Simulation summary

HSE06 gives Cd5Te4I2 (P-4m2) a calculated minimum direct band gap of 1.86 eV.
PBE gives ZrVW (Cmcm) a bulk modulus of 177 GPa.
r2SCAN+rVV10 gives BiInBr6 (R-3) an electron DOS mass of 2.63 m0, an electron effective mass in the lightest direction of 0.87 m0, a maximum directional electron effective mass of 1.24 m0, a splitting between the lowest and next conduction bands at the conduction band minimum of 1.59 eV, a hole density-of-states effective mass of 7.06 m0 and a mh* along the lightest direction of 2.10 m0.
vdW-DF-C09 predicts that KLiTe (P4/nmm) (at 2 GPa) has a mean atomic volume of 27 Å³ per atom. In experiments on KLiTe (P4/nmm) at ambient pressure, the volume is 30.12 Å³/atom (diffraction).